Simulation summary

Calculations on Cu3Au(111) on La2SiO5(−101) (X1 oxyorthosilicate structure) with r²SCAN+rVV10 with HSE06 band edges yield an n-SBH of 3.04 eV.
With r²SCAN with HSE06 band edges, we obtain for a phosphorus-on-aluminum antisite in monoclinic Al₂GaP₃ (space group Cc, monoclinic) (4a position (0.5, 0.08, 0.5), optimal growth conditions for forming this defect) a defect formation energy at mid-gap of 1.65 eV.
With r²SCAN with HSE06 band edges, we obtain for Cd vacancy in Mg2CdZnS4 (space group I-42m) (in the growth that favours it most) a defect formation energy at mid-gap of 2.07 eV.
Calculations on C6H18B10O2 (space group P-1) with r²SCAN+rVV10 yield an atomic volume of 8 Å3/atom. In experiments on it, the volume is 9.27 Å³/atom (293 K, diffraction).
With r²SCAN + spin-orbit coupling, we obtain for rhombohedral Cr₄MgCu₂S₈ (space group R-3m, rhombohedral) a magneto-crystalline anisotropy energy density K_MCA of -0.047 MJ/m³ and a spin-only magnetisation of 0.55 T.
With r²SCAN+U, we obtain for Ti2TaO6 (space group C2/m) an atomic volume of 11 Å3/atom.
Calculations on Ba2Pt6AsP (space group R-3m) with DFT (r2SCAN) yield an Im ε_inter at ħω = 0.5 eV of 75, an Im ε_inter at ħω = 0.75 eV of 43, an Im ε_inter at ħω = 1 eV of 22, an Im ε_inter at ħω = 1.25 eV of 17, an Im ε_inter at ħω = 1.5 eV of 14 and an Im ε_inter at ħω = 2 eV of 17.
With HSE06 + spin-orbit coupling, we obtain for the GaSb₀.₇₅As₀.₂₅–Al₀.₆₈₇₅Ga₀.₃₁₂₅As₀.₄₃₇₅Sb₀.₅₆₂₅ heterointerface, pseudomorphic on InAs₀.₆₈₇₅P₀.₃₁₂₅(001) a ΔEc (second layer relative to the first layer) of 0.457 eV, a ΔEv (first layer relative to the second layer) of 0.393 eV, a calculated Eg(first layer) of 0.517 eV and a calculated Eg(second layer) of 1.37 eV.
Calculations on BaSr2ZnSi2O8 (space group P-3m1) with rigid-ion Morse (force field) (remark: without LO-TO splitting) yield a maximum zone-center phonon frequency (no LO-TO splitting) of 934 1/cm.
Calculations on cerium replacing indium in tetragonal AlInSb₂ (space group I-42d, tetragonal) (in the growth environment that most promotes this defect) with r²SCAN+rVV10 with HSE06 band edges yield a defect formation energy at mid-gap of 2.24 eV.
With DFT (r2SCAN), we obtain for tetragonal Rh₄ScY₂Ge₃ (space group P-4m2, tetragonal) an atomic volume of 18 Å3/atom.
With r²SCAN+U, we obtain for monoclinic Co₄MgO₈ (space group C2/m, monoclinic) an avg. Bader vol. (Mg) of 4.6 Å³, an avg. Bader vol. (Co) of 6.9 Å³ and an avg. Bader vol. (O) of 11.8 Å³.
With hybrid DFT (HSE06), we obtain for Ta2W3 (space group R-3m) a lowest q = 0 optical phonon frequency ν_opt (minus sign if imaginary) of 154.2 1/cm.
With DFT (r2SCAN), we obtain for hexagonal Fe₃Ta₇B₈ (space group P6/mmm, hexagonal) a ħω_p (intraband, unscreened) of 2.53 eV, a smallest principal Drude plasma energy ħω_p of 2.35 eV, a lowest plasmon frequency of 22.52 eV, a total solar absorptance of an opaque surface of 44 %, a visible light transmittance of a 10 nm film of 23 % and a hyperbolic bandwidth of 0.00 eV.
With r²SCAN+rVV10, we obtain for a Cu₃TaTe₄(100)/BaSnO₃(100) junction a shortest interfacial contact distance of 1.89 Å.
With DFT (r2SCAN), we obtain for monoclinic Ti₅HfC₆ (space group C2/m, monoclinic) (remark: metallic, and in good metals electrons carry most of the heat) a B/G of 1.36, a longitudinal sound velocity of 8.89 km/s, a shear-wave speed cs of 5.42 km/s, a vm of 5.98 km/s, a Debye temperature of 812 K and a κ_min of 2.3 W m-1 K-1.
Calculations on Sr2Ca2SiGe (space group Imma) (+1.5% biaxial strain in the (001) plane) with hybrid DFT (HSE06) yield a distance from germanium to the furthest atom in its first coordination sphere of 3.128 Å and a lattice strain perpendicular to the (001) planes of -1.278 %.
Calculations on tetragonal SnPt₄La₂Ge₃ (space group P-4m2, tetragonal) with DFT (r2SCAN) yield an occupation n_4p per Ge atom of 2.8 and an occupied Ge 4p band centre relative to EF of -3.78 eV.
Calculations on Pt4Cu (space group I4/m) with optB86b-vdW yield a density of states within about 0.2 eV of the Fermi energy of 1.297 states/eV per atom.
With DFT (r2SCAN), we obtain for the 3d core orbital of barium in tetragonal TiZr₃Ba₄O₁₂ (space group P4/mmm, tetragonal) (reference: barium, in space group 229) an EB referred to the valence-band maximum (VBM) of 777.91 eV, a XPS chemical shift of -2.59 eV, an initial-state core-level shift of -4.38 eV and a screening contribution to ΔEB of 1.79 eV.
With r²SCAN+rVV10 with HSE06 band edges, we obtain for a missing silver atom in orthorhombic AgTlTe (space group Pnma, orthorhombic) (in the growth environment that most promotes this defect) a defect formation energy of the 0 charge state for EF at the valence band edge of 0.42 eV and a defect formation energy of the -1 charge state for EF at the valence band edge of 0.43 eV.
Calculations on tetragonal VSb₂ (space group I4/mcm, tetragonal) (spin polarisation off) with DFT (r2SCAN) yield an E_form of -0.1 eV per atom.
With DFT (r2SCAN), we obtain for a neutral missing iron atom in cubic Cu₃Fe₄DyO₁₂ (space group Im-3, cubic) (40-atom supercell, elemental reference states) (remark: doubtful: it includes the strain energy of another functional's geometry) an E_f of 3.7 eV.
With DFT (r2SCAN), we obtain for rhombohedral Fe₁₇Sc₂ (space group R-3m, rhombohedral) a magnetic moment per atom of 2.1 μ_B/atom.